First-principles data

wolframite-type NiMoO4 [P2/c], +1.6% uniaxial strain along [010] by PBEsol+U → maximum local spin moment 1.696 Bohr magnetons; vs measured: unstrained NiMoO4 (C2/m): ordered moment = 1.62 μB (for Ni, 1.5 K, neutron powder diffraction)
FeSeO4 [Pmn21], (100) surface, 11.9 Å film by BEEF-vdW (remark: not the ground state) → maximum local spin moment 3.635 Bohr magnetons
Y₃MoO₆ [#148] by r2SCAN → maximum local spin moment 1.987 Bohr magnetons
Ba₂CrO₃F [#129] by HLE16 → maximum local spin moment 3.246 Bohr magnetons
CsDyO₂ [#166] by PBEsol+SOC → maximum local spin moment 4.728 Bohr magnetons